Experiment gives CoTa2O6 (P42/mnm) an optical gap of 3.22 eV (taking the gap as direct, at an unstated temperature, by diffuse reflectance, on a powder). BLYP predicts that CoTa2O6 (P42/mnm) has a computed direct band gap of 0.67 eV.

r2SCAN+rVV10 predicts that CuCsS₄ (P2₁2₁2₁) has a computed direct band gap of 2.00 eV.

r²SCAN gives BiAg₃Y₂Se₆ (C2/m) a computed direct band gap of 1.52 eV and a computed band gap including spin-orbit coupling of 0.97 eV.

HSE predicts that SnPb₂S₄ (Cmmm) has a computed direct band gap of 0.79 eV, a computed band gap including spin-orbit coupling of 0.31 eV and a computed direct gap Eg,dir with spin-orbit coupling included of 0.76 eV.